Computed values

When Ti5InSe2S6 [C2/m] is calculated with DFT-HSE06, the magnitude of the largest Ti magnetic moment within atomic spheres is 0.68 Bohr magnetons.

When CoZnF5 [C2/c] is calculated with DFT-HSE06, the magnitude of the largest Co magnetic moment within atomic spheres is 3.17 Bohr magnetons and the magnitude of the largest F magnetic moment within atomic spheres is 0.14 Bohr magnetons.

When Sr2CuSe2O6Cl2 [P2_1/c] is calculated with DFT-HSE06, the magnitude of the largest Cu magnetic moment within atomic spheres is 0.77 Bohr magnetons.

We ran DFT-HSE06 on NaGeWO5 [C2/c] and found that its magnitude of the largest W magnetic moment within atomic spheres is 0.43 Bohr magnetons.

We ran DFT-HSE06 on NiCuFrF6 [Imma] and found that its magnitude of the largest Ni magnetic moment within atomic spheres is 1.68 Bohr magnetons, its magnitude of the largest Cu magnetic moment within atomic spheres is 1.26 Bohr magnetons and its magnitude of the largest F magnetic moment within atomic spheres is 0.18 Bohr magnetons.

When Cu2Rb3Cl7 [Ccce] is calculated with DFT-HSE06, the magnitude of the largest Cu magnetic moment within atomic spheres is 0.64 Bohr magnetons.

When BiNa6F12 [P-1] is calculated with DFT-HSE06, the magnitude of the largest F magnetic moment within atomic spheres is 0.48 Bohr magnetons.

When FePbO3 [R-3] is calculated with DFT-HSE06, the magnitude of the largest Fe magnetic moment within atomic spheres is 3.98 Bohr magnetons and the magnitude of the largest Pb magnetic moment within atomic spheres is 0.11 Bohr magnetons. As measured, FePbO3 (charge-ordered orthorhombic perovskite superstructure, Cmcm) has an ordered moment of 3.8 μB (for Fe, 2 K, neutron powder diffraction).